Simulation summary

| compound | symmetry | case | observed | theory | volume [Å³/atom] |
|---|---|---|---|---|---|
| Sc3Ag4Si4 | Immm | - | - | r2SCAN meta-GGA | 18 |
| CdGeAs1.25P0.75 | I-42d | random alloy | - | r2SCAN+rVV10 | 24 |
| NiFe₂SiO₆ | P2₁/c | - | - | r2SCAN+U | 10 |
| Ga2Se3 | I41md | +1.2% biaxial strain in the (001) plane | unstrained Ga2Se3 (Cc): volume = 24.56 Å³/atom (diffraction) | PBEsol+D3(BJ) | 27 |
| CuMg₃O₄ | Cmmm | - | - | r2SCAN+U | 9 |
| PtNiCuAl3 | P3m1 | -1.2% uniaxial strain along [1-100] | - | MACE-MPA-0 (machine-learned potential) | 13 |
| Mo₃N | R-3c | - | - | r2SCAN meta-GGA | 13 |
| VTl₂F₄ | I4/mmm | - | - | r2SCAN meta-GGA | 17 |